First-principles data

HSE06+D3 run on Cd4ZnTe5 in R3m finished: calculated direct band gap = 1.68 eV, calculated E_g^SOC = 1.38 eV, crystal density = 5.94 g/cm³, E_hull (compound itself excluded from the hull) = 13 meV per atom; vs experiment: Cd0.8Zn0.2Te (alloy, F-43m): optical gap = 1.57 eV (300 K, transmission cut-on energy, optical transmission); Cd4ZnTe5 (alloy, F-43m): band gap = 1.57 eV (300 K, optical transmission cut-on)
HSE06 run on hexagonal Ca5Cr3O12Cl in P6_3, hexagonal finished: calculated direct band gap = 2.38 eV
HSE06 run on monoclinic SiTeS in P2_1/c, monoclinic finished: calculated direct band gap = 2.75 eV, calculated E_g^SOC = 2.64 eV, calculated direct gap E_g,dir with spin-orbit coupling included = 2.72 eV
r²SCAN run on trigonal KCrOsO6 in P312, trigonal finished: calculated direct band gap = 0.40 eV, calculated E_g^SOC = 0.24 eV
HSE06 run on monoclinic In4Se5 in C2, monoclinic finished: calculated direct band gap = 1.30 eV
HSE06 run on monoclinic Na3Cd2RuO6 in C2/m, monoclinic finished: calculated direct band gap = 2.52 eV
r²SCAN run on rhombohedral Na2ErPuO6 in R-3, rhombohedral (remark: 4f levels left out) finished: calculated direct band gap = 2.17 eV, calculated E_g^SOC = 1.63 eV
HSE06 run on Al7Se10 in R32 finished: calculated direct band gap = 3.06 eV, calculated E_g^SOC = 3.02 eV
HSE06 run on orthorhombic C12H8Cl2N4Ni in Fdd2, orthorhombic finished: calculated direct band gap = 3.70 eV
HSE06 run on monoclinic C10H2I2O2S2 in P2_1/c, monoclinic finished: calculated direct band gap = 1.65 eV, calculated E_g^SOC = 1.61 eV, calculated direct gap E_g,dir with spin-orbit coupling included = 1.61 eV
HSE06 run on rhombohedral Na3Sn2ClF6 in R-3c, rhombohedral finished: calculated direct band gap = 4.47 eV, calculated E_g^SOC = 4.21 eV, calculated direct gap E_g,dir with spin-orbit coupling included = 4.45 eV; vs experiment: optical gap = 3.88 eV (UV-vis-NIR diffuse reflectance edge)
HSE06 run on triclinic K2Cu(SeO4)2 in P-1, triclinic finished: calculated direct band gap = 4.63 eV